First-principles data

Task: estimate the r2SCAN result for a statistically disordered mixed crystal of V0.25Nb0.75B2 [P6/mmm].
Answer: volume per atom 9 A^3/atom

Q: What does r2SCAN give for tetragonal AgBa2O4Y [P4/mmm] (pressure: 10 GPa)?
A: The volume per atom is 18 A^3/atom.

Q: What does MACE-MPA-0 (machine-learned potential) give for TiAuZn2 [P4/mmm]?
A: The volume per atom is 16 A^3/atom.

When CoHf (Pm-3m) is measured, the volume is 15.84 Å³/atom (diffraction).
Q: What does r2SCAN give for orthorhombic CoHf [Immm]?
A: The volume per atom is 16 A^3/atom.

Task: estimate the r2SCAN+rVV10 result for C8H28AgBiBr8N4 [P-1].
Answer: volume per atom 12 A^3/atom

Task: estimate the HSE06 result for cubic H6IrKNaRb [F-43m].
Answer: volume per atom 15 A^3/atom

Q: What does rVV10 give for monoclinic C6H8As2 [P2_1/c] (pressure: 4 GPa)?
A: The volume per atom is 9 A^3/atom.

Experiment gives BiFeO3 (R3c) a volume of 12.40 Å³/atom (10 K, diffraction).
Q: What does r2SCAN+U give for rhombohedral BiFeO3 (bismuth ferrite) [R-3c]?
A: The volume per atom is 12 A^3/atom.

Task: estimate the r2SCAN+D4 result for monoclinic Ge3Se2Te [Cm].
Answer: volume per atom 25 A^3/atom

Q: What does r2SCAN give for Ti2MnNiPt2Al2 [P-4m2]?
A: The volume per atom is 14 A^3/atom.

Task: estimate the LDA result for rhombohedral AlAsPSc [R3m] (-1% isotropic strain within the (11-20) plane).
Answer: volume per atom 23 A^3/atom

Q: What does r2SCAN give for tetragonal MnNiSn4 [I422]?
A: The volume per atom is 20 A^3/atom.

Task: estimate the r2SCAN result for tetragonal Ga3V5 [I4/mcm].
Answer: volume per atom 14 A^3/atom

Task: estimate the r2SCAN+U result for Ac2FeIrO8 [P-1].
Answer: volume per atom 14 A^3/atom

As measured, Mg3(PO4)2 (P21/c) has a volume of 10.99 Å³/atom (diffraction).
Q: What does PET-OMat (a learned potential that was trained on PBE), at its own relaxed structure and not DFT's give for farringtonite (trimagnesium phosphate)?
A: The volume per atom is 13 A^3/atom.

Q: What does r2SCAN+rVV10 give for orthorhombic Bi2OSr3 [Cmcm]?
A: The volume per atom is 31 A^3/atom.

Task: estimate the r2SCAN result for Mo4Fe2Si5 [Ibam].
Answer: volume per atom 13 A^3/atom

Q: What does r2SCAN+rVV10 give for triclinic C10H16MoN6 [P-1]?
A: The volume per atom is 8 A^3/atom.

Q: What does HSE06 give for orthorhombic AgLa2Pt4Zn3 [C222]?
A: The volume per atom is 20 A^3/atom.

Task: estimate the PBEsol result for tetragonal AcOPZn [P4/nmm].
Answer: volume per atom 19 A^3/atom

Task: estimate the GAM result for orthorhombic As6GaIn7P2 [Pmm2] (+2% isotropic strain within the (001) plane).
Answer: volume per atom 30 A^3/atom

Q: What does PET-OMat-S (machine-learned potential) give for cubic Co2SnZn [Fm-3m] (+2.4% isotropic strain within the (110) plane)?
A: The volume per atom is 14 A^3/atom.

Q: What does PBEsol give for Mg2Cu3Bi [R-3m]?
A: The volume per atom is 18 A^3/atom.

Q: What does PBEsol give for orthorhombic Cd2Cs [Imma] (remark: doubtful: two programs disagree under PBEsol)?
A: The volume per atom is 35 A^3/atom.